WNbC2 [Imm2]
functional: r²SCAN
E$_f$: -0.23 eV/atom

tetragonal Zn$_2$TeCl$_2$ [I$\bar{4}$m2]
functional: HSE06
calculated smallest valence-to-conduction band separation at the same k-point: 2.63 eV

BaThTe4 [C2/m]
functional: r2SCAN+rVV10
crystal density: 6.89 g cm⁻³
energy relative to competing phases: -14 meV atom⁻¹
cohesive energy per atom: 4.58 eV/atom
Fermi-level density of states: 0.09 per eV per atom

ZrV2Be2B2 [Cmmm]
functional: r²SCAN
E$_f$: -0.49 eV/atom

zinc-blende BP [F-43m], +2.4% biaxial strain in the (001) plane, other dimensions held
functional: PBEsol+D3(BJ)
electron effective mass: 0.31 mₑ
measured: unstrained BP (zincblende, F-43m): electron mass 0.67 m_e (300 K)

trigonal Al$_3$P$_2$Sb [P3m1]
functional: LDA
calculated lowest direct bandgap: 0.772 eV

tetragonal niobium arsenide (NbAs) [I4$_1$md], external pressure of 2.5 GPa
functional: PBEsol
incompressibility: 189 GPa
measured: NbAs (tetragonal, I41md): bulk modulus 180 GPa (high-pressure XRD)

KNaNiF6 [F-43m]
functional: r2SCAN+U
crystal density: 3.29 g cm⁻³
energy relative to competing phases: 30 meV atom⁻¹